crystal	symmetry	case	functional	result	experimental value
PbFCl-type LaOCl	-	-	DFT (r2SCAN)	La–O nearest-neighbor distance 2.39 Å; La–Cl nearest-neighbor distance 3.18 Å	-
triclinic C10H10HgI2N4	P-1, #2	-	r2SCAN+rVV10	energy spacing of the two uppermost valence bands 0.01 eV	-
tetragonal MgSc2ZrN4	I-42m, #121	-	mBEEF	conduction-band effective mass 1.62 m_e	-
orthorhombic LaAuZn	Pnma, #62	-	DFT (r2SCAN)	ħω_p 3.28 eV; rms band velocity at the Fermi level 4.51 ×10⁵ m/s; product of resistivity and mean free path 22.5 ×10⁻¹⁶ Ω m²; plasma frequency along the direction where it is lowest 2.83 eV; ħω_p (max) 3.70 eV; ρλ along the most favorable axis 20.2 ×10⁻¹⁶ Ω m²	-
tetragonal AgAlTe2	I-42d, #122	iron on the silver site, substitution level 1/8	hybrid DFT (HSE06)	computed maximum gap around the Fermi energy 1.374 eV; computed occupied-unoccupied gap 1.374 eV; total spin moment per cell 3 μ_B; largest on-site spin moment 2.902 μ_B	undoped AgAlTe2 (I-42d): band gap 2.27 eV (300 K, room-temperature measurement quoted from Tell et al.)
tetragonal Cs3WH8	I-42m, #121	-	DFT (r2SCAN)	conduction-band effective mass 2.10 m_e	-
AuP10	P-1	-	hybrid DFT (HSE06)	computed minimum direct band gap 1.59 eV; computed SOC-corrected band gap 1.52 eV; computed minimum direct band gap with spin-orbit coupling 1.59 eV	-
orthorhombic Ta4MoFe3	Pmmm, #47	-	DFT (r2SCAN)	absolute local spin moment on Fe including SOC 1.61 μ_B	-
tetragonal La2ScIn3	P4/mmm, #123	-	DFT (r2SCAN)	second-order elastic constant C11 67.6 GPa; second-order elastic constant C12 47.8 GPa; second-order elastic constant C13 48.4 GPa; second-order elastic constant C33 84.6 GPa; second-order elastic constant C44 43.7 GPa; second-order elastic constant C66 45.7 GPa	-
rhombohedral CuAlP2Se6	R3, #146	-	r2SCAN+rVV10	E_exf 18.0 meV Å⁻²; energy per atom required to isolate a layer from the bulk 62 meV/atom; vacuum level difference between the two sides of the monolayer 0.51 eV; single-layer thickness (outermost atoms, center to center) 3.37 Å	-
orthorhombic Hf3CO2	Immm, #71	biaxial ε∥ = +1%, (001) plane	DFT (r2SCAN)	lowest Γ-point phonon frequency excluding acoustic modes (imaginary reported as negative) 67.20 cm^-1	-
triclinic In2NAs	P1, #1	neutral vacancy on the arsenic sublattice (site 1 of 3), 24-atom simulation cell	DFT (r2SCAN)	mean outward relaxation of the nearest neighbours around the defect -0.122 Å; displacement d_max of the most displaced host atom 0.491 Å	-
MgZr2C	P63/mmc	-	DFT (r2SCAN)	Zr–C nearest-neighbor distance 2.29 Å; first-neighbor distance r(Mg–Mg) 3.33 Å	-
double perovskite La2MgPtO6	-	-	DFT (r2SCAN)	band gap pressure coefficient 24.5 meV/GPa; computed band gap volume deformation potential -3.84 eV; computed V(∂Eg^dir/∂V) -4.09 eV; bulk modulus (K) 156 GPa	-
Ag6SiO4(SeO4)	I41/amd	electrons	HSE06 + SOC	peak τ-scaled power factor σS²/τ at 300 K 3.2 ×10¹⁰ W/(m K² s); peak τ-scaled power factor σS²/τ at 600 K 8.4 ×10¹⁰ W/(m K² s); peak τ-scaled power factor σS²/τ at 900 K 16 ×10¹⁰ W/(m K² s)	-
Ti2Fe4Ga3	P-3m1	-	DFT (r2SCAN)	avg. Bader charge (Ti) 1.22 e; avg. Bader charge (Fe) -0.43 e; avg. Bader charge (Ga) -0.25 e	-
Ge2TeSe	R3m	F on Te's site, in the growth that favours it most	r2SCAN+rVV10 with HSE06 band edges	E_form (EF at midgap) 0.84 eV	-
monoclinic K2CuIn3Se6	C2/c, #15	-	SCAN	V/N 29.2 Å³/atom	volume 28.88 Å³/atom (293 K, diffraction)
orthorhombic Y2PtSi3	Fmmm, #69	-	DFT (r2SCAN)	imaginary part of the interband dielectric function at 3 eV 16; imaginary part of the interband dielectric function at 5 eV 8.0	-
monoclinic Sr2Ca3As4	P21/c, #14	-	r2SCAN+rVV10	average QTAIM atomic volume of Sr 20.1 Å3; average QTAIM atomic volume of Ca 14.7 Å3; average QTAIM atomic volume of As 38.6 Å3	-
monoclinic TbYO2(O2)	Cm, #8	-	r2SCAN shifted to the HSE06 gap	long-wavelength refractive index 1.92; high-frequency relative permittivity 3.69; refractive index at 589 nm 1.95; double refraction at long wavelengths 0.137; optical anisotropy Δn (589 nm) 0.147; V-number 48	-
monoclinic Ca4Te2SeS	P2/m, #10	p-type transport	r2SCAN + SOC	300 K Seebeck coefficient when doped to 1e+18 carriers per cubic centimeter 392 μV K⁻¹; 300 K Seebeck coefficient when doped to 1e+19 carriers per cubic centimeter 204 μV K⁻¹; 300 K Seebeck coefficient when doped to 1e+20 carriers per cubic centimeter 71 μV K⁻¹; 300 K Seebeck coefficient when doped to 1e+21 carriers per cubic centimeter 31 μV K⁻¹	-
LaMnCuC	P4/nmm	-	DFT (r2SCAN)	shear modulus 38.6 GPa; modulus of elasticity 102 GPa; Poisson's ratio 0.32; volumetric mass density 7.11 g cm⁻³; bulk modulus (K) 94.4 GPa; universal elastic anisotropy index 1.9	-
PdTe	Cmcm	-	DFT (r2SCAN)	V/N 21.7 Å³/atom	PdTe (P63/mmc): volume 21.17 Å³/atom (diffraction)